{"compound": "4H-barium rhodate (BaRhO3)", "space_group": "P6₃/mmc", "method": "PBEsol+DMFT at 600 K", "magnetic-ion contribution to the states at the poorer edge of the DMFT gap (0 if there is no gap or a wide band sets it) [%]": 0.0, "electronic heat capacity coefficient by DMFT [mJ/(mol K²)]": 22.5}
{"compound": "ordered Hg₀.₅Zn₀.₅S", "space_group": "R3m", "method": "PET-OMAD-S (machine-learned potential)", "lowest zone-center optical phonon frequency (negative if imaginary) [cm-1]": 39.56, "isotropically averaged linear thermal expansion coefficient (TEC) at 300 K [ppm/K]": 5.298, "Grüneisen parameter at 300 K": 0.595, "Cp (300 K) [J/(mol K)]": 46.28, "entropy at 298.15 K [J/(mol K)]": 73.08}
{"compound": "YLiCSe", "space_group": "C2/m", "method": "a learned potential, harmonic, at constant volume, on a structure that the potential relaxed and DFT didn't", "harmonic heat capacity at 298 K by a learned potential [J/(mol K)]": 82.8}
{"compound": "half-Heusler niobium iron antimonide (NbFeSb)", "system": "under 6 GPa", "method": "PET-OMAD-S (machine-learned potential)", "lowest zone-center optical phonon frequency (negative if imaginary) [cm-1]": 217.6, "isotropically averaged linear thermal expansion coefficient (TEC) at 300 K [ppm/K]": 6.746, "Grüneisen parameter at 300 K": 1.733, "Cp (300 K) [J/(mol K)]": 69.12, "entropy at 298.15 K [J/(mol K)]": 83.76, "observed": "NbFeSb (F-43m) at ambient pressure: linear thermal expansion coefficient 9 10⁻⁶/K (polycrystal, 99% dense, 300 to 1073 K, push-rod dilatometer)"}
{"compound": "Pb4SeS3", "space_group": "Pm-3m", "method": "DFT (PBEsol)", "isotropically averaged linear thermal expansion coefficient (TEC) at 300 K [ppm/K]": 23.08, "Grüneisen parameter at 300 K": 2.618, "Cp (300 K) [J/(mol K)]": 204.96, "entropy at 298.15 K [J/(mol K)]": 375.76}
{"compound": "Li₂WO₄·H₂O", "space_group": "P2₁", "method": "a learned potential, harmonic, at constant volume, on a structure that the potential relaxed and DFT didn't", "harmonic heat capacity at 298 K by a learned potential [J/(mol K)]": 161}
{"compound": "ordered CdSe₀.₅Te₀.₅", "space_group": "P4̄m2", "method": "DFT (PBEsol)", "lowest zone-center optical phonon frequency (negative if imaginary) [cm-1]": 37.47, "isotropically averaged linear thermal expansion coefficient (TEC) at 300 K [ppm/K]": 4.562, "Grüneisen parameter at 300 K": 0.492, "Cp (300 K) [J/(mol K)]": 48.54, "entropy at 298.15 K [J/(mol K)]": 91.06}
{"compound": "CdGeN2", "space_group": "R-3m", "method": "DFT (PBEsol)", "lowest zone-center optical phonon frequency (negative if imaginary) [cm-1]": 81.55, "isotropically averaged linear thermal expansion coefficient (TEC) at 300 K [ppm/K]": 10.95, "CTE perpendicular to c at 300 K [ppm/K]": 10.63, "linear thermal expansion coefficient parallel to the c axis at 300 K [ppm/K]": 11.61, "Grüneisen parameter at 300 K": 2.031, "Cp (300 K) [J/(mol K)]": 82.28}
{"compound": "CaGe2", "space_group": "P-3m1", "method": "DFT (PBEsol)", "lowest zone-center optical phonon frequency (negative if imaginary) [cm-1]": 154.0, "Cp (300 K) [J/(mol K)]": 72.39, "entropy at 298.15 K [J/(mol K)]": 108.33}
{"compound": "SnBaLi₂", "space_group": "Fm3̄m", "method": "r2SCAN, harmonic", "r2SCAN ratio of the top to the bottom of the first phonon gap (1 if gapless)": 2.3, "zero-point vibrational energy (ZPVE) from the r2SCAN meta-GGA [meV per atom]": 29.3, "vibrational entropy S_vib at 298 K (r2SCAN) [J/(mol K)]": 152.4}
{"compound": "Zn₃K₂CsAs₃", "space_group": "P6̄2m", "system": "element: K", "method": "PBEsol, harmonic", "edge ratio ν_high/ν_low of the lowest-frequency vibrational band gap calculated with PBEsol (1 if no gap opens)": 1.04, "ZPE (PBEsol) [meV per atom]": 22.9, "harmonic lattice entropy at 298 K from PBEsol phonons [J/(mol K)]": 377.1, "phonon band centre of the K sublattice (DFT-PBEsol) [cm-1]": 94, "average force constant of the K atoms from DFT-PBEsol [N/m]": 21, "one-dimensional root mean square displacement of potassium atoms at 0 K (PBEsol) [Å]": 0.0692}
{"compound": "rock-salt NaCl", "method": "DFT (PBE)", "isotropically averaged linear thermal expansion coefficient (TEC) at 300 K [ppm/K]": 41.83, "Grüneisen parameter at 300 K": 1.726, "Cp (300 K) [J/(mol K)]": 51.16, "entropy at 298.15 K [J/(mol K)]": 74.32, "observed": "linear thermal expansion coefficient 38.9 10⁻⁶/K, Grüneisen parameter 1.58 (298 K, thermodynamic Grüneisen parameter), heat capacity 50.6 J/(mol K) (293 K), standard entropy 72.13 J/(mol K) (halite, 298 K)"}
{"compound": "Al₃CoO₆", "space_group": "R3", "method": "PBEsol, quasi-harmonic to first order, at constant pressure", "PBEsol specific heat at constant pressure at 300 K [J/(mol K)]": 166}
{"compound": "Zn₄Cs₃Sb₅O₁₈", "space_group": "P321", "system": "element: Cs", "method": "r2SCAN+rVV10, harmonic", "r2SCAN ratio of the top to the bottom of the first phonon gap (1 if gapless)": 1.05, "zero-point vibrational energy (ZPVE) from the r2SCAN meta-GGA [meV per atom]": 62.7, "vibrational entropy S_vib at 298 K (r2SCAN) [J/(mol K)]": 696, "Cs phonon band center from r2SCAN [cm-1]": 55, "cesium mean force constant ⟨F⟩ calculated with r2SCAN [N/m]": 32, "RMS displacement of Cs along one axis at 0 K (r2SCAN) [Å]": 0.0538}
{"compound": "Al4CO4", "space_group": "Cmc21", "method": "r2SCAN, quasi-harmonic to first order, at constant pressure, with the electrons' part, if any", "heat capacity at constant pressure at 300 K (r2SCAN) [J/(mol K)]": 142.2}
{"compound": "Al₃Cu", "space_group": "I4/mmm", "method": "PET-OMAD-S (machine-learned potential)", "lowest zone-center optical phonon frequency (negative if imaginary) [cm-1]": 97.53, "isotropically averaged linear thermal expansion coefficient (TEC) at 300 K [ppm/K]": 14.74, "CTE perpendicular to c at 300 K [ppm/K]": 16.40, "linear thermal expansion coefficient parallel to the c axis at 300 K [ppm/K]": 11.43, "Grüneisen parameter at 300 K": 1.525, "Cp (300 K) [J/(mol K)]": 94.04}